First-principles data

PBEsol run on tetragonal O6 Pb1 Ta2 (P4/mmm), under uniaxial strain of +2.25% in the [001] direction finished: volume = 13.9 A^3/atom
r2SCAN run on orthorhombic As2 Mn1 (Pnnm) finished: volume = 18.5 A^3/atom
HSE06+D3(BJ) run on Sb2SeS3 (Cm) finished: volume = 23.9 A^3/atom
r2SCAN+rVV10 run on orthorhombic Bi1 Ir2 O7 (Pmm2) finished: volume = 11.9 A^3/atom
PBE+U run on rhombohedral BiFeO3 finished: volume = 13.0 A^3/atom; vs experiment: volume 12.46 Å³/atom (298 K, diffraction)
r2SCAN+rVV10 run on Pb4S2SeTe (I-4m2), at 1.5 GPa finished: volume = 28.3 A^3/atom
r2SCAN run on triclinic Ag2 O7 W2 (P-1) finished: volume = 13.7 A^3/atom; vs experiment: volume 13.88 Å³/atom (diffraction)
r2SCAN+rVV10 run on PAt3O4 (P4/n) finished: volume = 23.7 A^3/atom
rVV10 run on triclinic C2 N2 Pb1 S2 (P-1) finished: volume = 19.1 A^3/atom; vs experiment: C2 N2 Pb1 S2 (C2/c): volume 18.62 Å³/atom (diffraction)
HSE06 run on monoclinic Nb3 Pt2 Si4 Ta1 (Cm) finished: volume = 15.1 A^3/atom
r2SCAN run on orthorhombic Rh1 Y1 (Cmcm) finished: volume = 21.1 A^3/atom; vs experiment: Rh1 Y1 (Pm-3m): volume 19.77 Å³/atom (diffraction)
HISS run on Cd6S5Se (C222) finished: volume = 25.6 A^3/atom
r2SCAN run on Ag4Zn4Sn3O12 (R3m) finished: volume = 13.7 A^3/atom
r2SCAN+rVV10 run on In5Bi3 (Cmmm) finished: volume = 28.3 A^3/atom
r2SCAN run on Fe7Ga5Al19 (Pm) finished: volume = 13.9 A^3/atom
WC run on beta-MoGe2 finished: volume = 15.1 A^3/atom; vs experiment: MoGe2 (Pnma): volume 15.65 Å³/atom (diffraction)